Simulation summary

As measured, CuGaTe2 (I-42d) has a thermal conductivity of 8 W/(m K) (polycrystal, 295 K, laser flash with Dulong-Petit heat capacity). r²SCAN predicts that chalcopyrite CuGaTe$_2$ (temperature: 300) has a lattice contribution to the c-axis thermal conductivity at 300 K from Boltzmann transport theory at the r2SCAN level of 11.85 W m-1 K-1.

HSE06 predicts that cubic Fr$_2$RbLaF$_6$ (Fm-3m) has a computed smallest direct gap of 7.40 eV, a computed E$_{gap}$ with SO coupling of 7.28 eV and a computed minimum vertical band gap in the presence of SOC of 7.28 eV.

r²SCAN+SOC predicts that an Ag atom occupying a Mg lattice site in tetragonal MgYPd$_2$ (P4/mmm) (site fraction 1/8) has an electronic DOS in a window of about ±0.4 eV centered on the Fermi energy of 0.385 states/eV per atom.

r²SCAN predicts that Cr3Si-type Mo$_3$Sn (+1.6% (110) biaxial strain, out-of-plane dimension fixed) (remark: without LO-TO splitting) has a highest-frequency Γ mode without LO–TO splitting of 230 cm^-1.